Calculated properties

MoSSe (P6₃mc), two-dimensional crystal, 4 layers by LDA => energy of cleavage 0.40 J m⁻²
FeOF (iron oxyfluoride) (P2₁/c), transition: Néel by r²SCAN+U fit to orders, Monte Carlo => Néel temperature from energy mapping 606 K [experiment: FeOF (rutile, P42/mnm): Néel temperature 315 K (approximate, Mössbauer)]
Hf₂WRe₂Os (P4/mmm) by r²SCAN => calculated density 18.45 g/cm3, cohesive energy (E_coh) 7.76 eV per atom, density of states at the Fermi level 0.226 per eV per atom
YMgAu₂ (Fm3̄m) by r²SCAN => calculated density 10.27 g/cm3, formation energy ΔEcp relative to the most competing phases 9 meV atom⁻¹, cohesive energy (E_coh) 3.98 eV per atom, density of states at the Fermi level 0.47 per eV per atom
In₄Se₃S (Cm), two-dimensional crystal, 1 layer by r²SCAN+D3(BJ) => energy of cleavage 0.25 J m⁻²
β-hafnium nitride bromide by r²SCAN => average volume per atom 19.1 Å³ per atom [experiment: HfNBr (Pmmn): volume 21.12 Å³/atom (diffraction)]
KNa₂Bi (Fm3̄m) by HSE06 => theoretical band gap Eg 0.46 eV
BeHgZn₂Te₄ (C2), +1.6% biaxial strain in the (001) plane by PBEsol => average volume per atom 28.5 Å³ per atom
MnFeO₂ (C2/m) by r²SCAN+U+rVV10 => theoretical band gap Eg 1.63 eV
PbHgSiSe₄ (I4̄) by r²SCAN with spin-orbit coupling => electronic band gap Eg at the r²SCAN+SOC level 0.46 eV
FeSeS (P213) by HSE06 => theoretical band gap Eg 1.84 eV
Co₂SnSe₄ (P4̄2m) by r²SCAN => theoretical Eg (direct) 0.25 eV
Li₂AuGe (F4̄3m) by PET-OMAD-S (machine-learned potential) => average volume per atom 14.5 Å³ per atom [experiment: volume 14.68 Å³/atom (diffraction)]
MgB₂C₂ (Pnnm) by HSE06 => theoretical band gap Eg 2.24 eV
LaPtAl (Pnma) by r²SCAN => calculated density 9.18 g/cm3, formation energy ΔEcp relative to the most competing phases -21 meV atom⁻¹, cohesive energy (E_coh) 5.53 eV per atom, density of states at the Fermi level 0.42 per eV per atom
Rh₃InPbSe₂ (R3̄m) by r²SCAN => average volume per atom 19.4 Å³ per atom
MgHf₂S₄ (P2/m) by r²SCAN => avg. imaginary dielectric constant from band-to-band transitions (800–2500 nm) 4.6, spectrally averaged (700–1350 nm) volume-normalised absorption of a small nanosphere in water 21.6 μm² per μm³, spectrally averaged (400–700 nm) volume-normalised absorption of a small nanosphere in water 7.9 μm² per μm³
PrCo₂Ga₅ (Immm) by r²SCAN (remark: 4f moments left out) => net magnetization 0.00 μB per atom
Cs₂TlBiBr₆ (P2₁/c), temperature: 300, bands: hse06, carriers: holes, doping: 19 by AMSET (r²SCAN's bands fitted to HSE06's, with spin-orbit coupling) => AMSET hole drift mobility at T = 300 K 28 cm2/V·s, hole drift mobility along the second-best axis at T = 300 K from AMSET 25 cm2/V·s, ratio of POP to total scattering rate for holes in the pristine crystal at T = 300 K 99 %, polar optical phonon scattering rate of holes in the pure crystal at 300 K 233.1 per ps, μp from AMSET at 300 K and 10¹⁹ holes/cm³ 88 cm2/V·s, electrical conductivity σ computed with AMSET for 10¹⁹ cm⁻³ hole doping at 300 K 141 S/cm
MgPt (P6̄m2) by LDA => theoretical band gap Eg 0.00 eV
ZrCuSi (P63/mmc) by r²SCAN => E_f -0.67 eV per atom
GaAs, doped with 10^18.5 cm⁻³ Be, grown at 850 °C with anion share 0.75 by VASP (PBEsol with hybrid band edges) (remark: in holes, at the solubility limit) => log10 of the doping limit in cm⁻³ 20.15
BaSb2Te2S2 (P21/m) by HSE06 => theoretical band gap Eg 0.34 eV
Mn₄Se₅ (C2/m) by r²SCAN => calculated density 5.37 g/cm3, formation energy ΔEcp relative to the most competing phases 30 meV atom⁻¹, cohesive energy (E_coh) 3.66 eV per atom, density of states at the Fermi level 0.32 per eV per atom